Calculated properties

Formula	Space group	System	Theory	Remark	ω_max(Γ) [cm-1]	experiment
B20 rhenium monosilicide	-	-	DFT-HSE06	without LO-TO splitting	452	-
OSi3Ti4	Cmmm, #65	-	DFT-HSE06	without LO-TO splitting	512	-
MgS (magnesium monosulfide)	R3m, #160	lattice fixed to that of MgSe	DFT-r2SCAN	without LO-TO splitting	324	unstrained MgS (Fm-3m): highest zone-centre phonon = 240 cm⁻¹ (infrared spectroscopy)
AlB2-type hafnium diboride	P6/mmm, #191	+0.75% (10-10) biaxial strain	DFT-PBEsol	without LO-TO splitting	830	-
MgO5SiV	P1, #1	-	r²SCAN+U	without LO-TO splitting	998	-
CaY3Pt4Zn2	C2	-	PET-OMAD-S (machine-learned potential)	without LO-TO splitting	230	-
MgSe2Zn	P-4m2, #115	-	DFT-PBEsol	without LO-TO splitting	303	-
CdHgSe2	R3m, #160	-	DFT-PBEsol	without LO-TO splitting	185	-
Sb4Se3	Pnma, #62	pressure: 0.5 GPa	rVV10	without LO-TO splitting	193	-
Pb5S4Se2Sn	P-3m1, #164	-1.2% (11-20) biaxial strain	DFT-PBEsol	without LO-TO splitting	230	-
AlCo5Ta2	C222, #21	+2.4% strain along [100], no Poisson relaxation	DFT-PBEsol	without LO-TO splitting	375	-
Au3NbSe2Te2	Cmm2, #35	-	SevenNet-0 (machine-learned potential)	without LO-TO splitting	242	-
Na2HgSiTe4	I-42m	-	vdW-DF3-opt2	without LO-TO splitting	358	-
B6Cs2H6	Fm-3m, #225	-	DFT-r2SCAN	without LO-TO splitting	2549	-
Eu2PdSi3	P6/mmm, #191	-	DFT-r2SCAN	without LO-TO splitting	430	-
CaF6LaNa	P3, #143	-3% (0001) biaxial strain, out-of-plane dimension fixed	DFT-PBEsol	without LO-TO splitting	428	-
Mg2NaO10V3	P-1, #2	-	DFT-r2SCAN	without LO-TO splitting	985	-
GeS2 (germanium disulphide)	I-42d, #122	pressure: 6 GPa	DFT-r2SCAN	without LO-TO splitting	424	-
Ti3Co3GeSi2	P-6	-	SevenNet-0 (machine-learned potential)	without LO-TO splitting	389	-
SSeTe2Zn4	Cm, #8	-	DFT-PBEsol	without LO-TO splitting	299	-
MgPt2Al	I4/mmm	-	DFT-PBEsol	without LO-TO splitting	351	-
Pt4Au	I4/m	-	DFT-HSE06	doubtful: it relaxed to a cell whose proportions differ from the given one's by over 8%; without LO-TO splitting	167	-
La4NiPt3Si4	C2, #5	pressure: 0.5 GPa	DFT-PBEsol	without LO-TO splitting	345	-
AgAuBaGeSe4	C2, #5	-	r²SCAN+rVV10	without LO-TO splitting	282	-
CdCs4MgSi2	C2/m, #12	-	PET-MAD-S 1.6+D3(BJ) (machine-learned potential)	without LO-TO splitting	388	-
Hg2MgS5SeZn3	Cm, #8	-	DFT-PBEsol	without LO-TO splitting	351	-
Al2BiSb	I-42d, #122	-	DFT-r2SCAN	without LO-TO splitting	332	-
AuI7Pb2	P-1, #2	-	r²SCAN+rVV10	without LO-TO splitting	185	-
cotunnite (plumbous chloride)	Pnma, #62	-	r²SCAN+rVV10	without LO-TO splitting	226	-
AuGeLaY	Amm2, #38	-	DFT-PBEsol	without LO-TO splitting	171	-
Lu2Al2GaN5	R-3m	-2.4% uniaxial strain along [1-100]	DFT-r2SCAN	without LO-TO splitting	742	-
Cd2O5U	C2/c, #15	+3% (001) biaxial strain	DFT-PBEsol	without LO-TO splitting	693	-